DFT results

crystal & symmetry & system & method & remark & result & measured \\
\hline
antiperovskite Ca3BiN & Pm-3m & Bi on N's site, in the growth that favours it most & r²SCAN with HSE06 band edges & - & defect formation energy at mid-gap 4.14 eV & - \\
orthorhombic MnFeF$_5$ & Pnma, No. 62 & - & r²SCAN+U & - & bulk modulus B 92 GPa & - \\
monoclinic Ag$_3$PuCl$_8$ & C2/m, No. 12 & - & r²SCAN+rVV10 & - & site-projected magnetic moment of Pu 3.90 μ_B & - \\
6H-perovskite Ba$_3$LaRu$_2$O$_9$ & - & - & r2SCAN & has imaginary modes; without LO-TO splitting & highest-frequency Γ mode without LO–TO splitting 778 cm-1 & - \\
Pb2NiPaS5 & Cmc21 & - & r2SCAN & - & spacing between the uppermost valence band and the next one of like spin 0.01 eV & - \\
monoclinic C$_{12}$H$_{16}$CaCl$_2$N$_4$O$_4$ & C2/c, No. 15 & - & r²SCAN+rVV10 & - & m$_h$* (12° from a) 15 m0; effective hole mass along a direction tilted 12° from the normal to the a–b plane 36 m0 & - \\
monoclinic Bi$_3$Se$_3$S & P2$_1$/m, No. 11 & - & r²SCAN+rVV10 & - & mean Bi Bader volume 24.9 Å3; mean Se Bader volume 32.7 Å3; mean S Bader volume 25.5 Å3 & - \\
orthorhombic Cd$_3$MgS$_2$Se$_2$ & Cmmm, No. 65 & - & SOGGA11 & - & calculated electronic band gap 0.31 eV & - \\
tetragonal Sr$_2$HfO$_4$ & P4$_2$/ncm, No. 138 & - & r2SCAN & - & distance to the convex hull 11 meV atom⁻¹; cohesive energy of the solid 6.49 eV atom⁻¹; ρ 6.51 g/cm3; formation energy E$_f$ calculated with spin–orbit coupling (SOC) -3.446 eV atom⁻¹ & - \\
orthorhombic ZnPt$_3$O$_6$ & Cmmm, No. 65 & $\mathrm{H_{i}}$ defect, host decomposition products as atomic reservoirs & r²SCAN with HSE06 band edges & - & E$_f$(q = +1, E$_F$ = E$_{VBM}$) 0.57 eV; E$_f$(q = 0, E$_F$ = E$_{VBM}$) 1.75 eV & - \\
MgInGaS4 & Imma & - & r2SCAN & - & NN Ga–S separation 2.30 Å; NN Mg–S separation 2.57 Å; NN In–S separation 2.60 Å & - \\
wurtzite CdTe & - & - & HSEsol & - & ΔH$_f$ -0.54 eV atom⁻¹ & CdTe (F-43m): formation enthalpy -101 kJ/mol (at 298 K, by metal solution calorimetry) \\
AgNaSn2Br6 & R3 & - & PBEsol & - & ΔH$_f$ -0.94 eV atom⁻¹ & - \\
tetragonal TiNi$_2$Si$_2$ & I4/mmm, No. 139 & - & HISS & - & atomic volume 12.5 A^3/atom & - \\
rhombohedral HgZn$_3$S$_3$Te & R3m, No. 160 & - & r2SCAN & - & lattice constant a 3.981 Å; unit-cell parameter c 40.30 Å; ρ 5.590 g/cm3; average nearest-neighbor distance ⟨d$_{NN}$⟩ 2.411 Å; minimum first-shell distance around Zn 2.335 Å; longest Zn–neighbour distance in the first coordination sphere 2.642 Å & - \\
monoclinic LiSeO$_3$F & C2/m, No. 12 & in the unit cell of LiSO$_3$F & rVV10 & - & min. optical phonon freq. at Γ (imag. as negative) 46.79 cm-1 & - \\